First-principles data

tetragonal Pd3NiCa2Sb4 in P-4m2
functional: HSE
calculated electronic band gap: 0.0 eV

tetragonal IrCo4Sc5 in P4/mmm
functional: r²SCAN
calculated electronic band gap: 0.0 eV

α-CaAlF5 in C2/c
functional: DD-RSH-CAM
calculated electronic band gap: 14.4 eV

monoclinic RuAgO4F in C2/m
functional: HSE
calculated electronic band gap: 0.5 eV

trigonal Mo2TiSe6 in P3m1, -1.5% biaxial strain in (0001), no Poisson relaxation
functional: r2SCAN+D3(BJ)
calculated electronic band gap: 0.0 eV

rhombohedral CuNa4KP2 in R-3m
functional: HSE
calculated electronic band gap: 1.4 eV

cubic Rh4MgY in F-43m
functional: r²SCAN
calculated electronic band gap: 0.0 eV

XA-type GaCoMn2(110) surface, 6.0 Å thick
functional: HSE
calculated electronic band gap: 0.0 eV
experimental value: bulk GaCoMn2 (F-43m): band gap 0 eV (metallic, no gap)

Ta2CSe in P3m1
functional: r²SCAN
calculated electronic band gap: 0.0 eV

rhombohedral Sr4Se3 in R-3m, in the unit cell of Ca4Se3
functional: BEEF-vdW
calculated electronic band gap: 0.0 eV

triclinic Mn3Mg2La5O15 in P-1
functional: HSE
calculated electronic band gap: 1.3 eV

orthorhombic K3CsH3Br in Pmmm
functional: HSE
calculated electronic band gap: 3.7 eV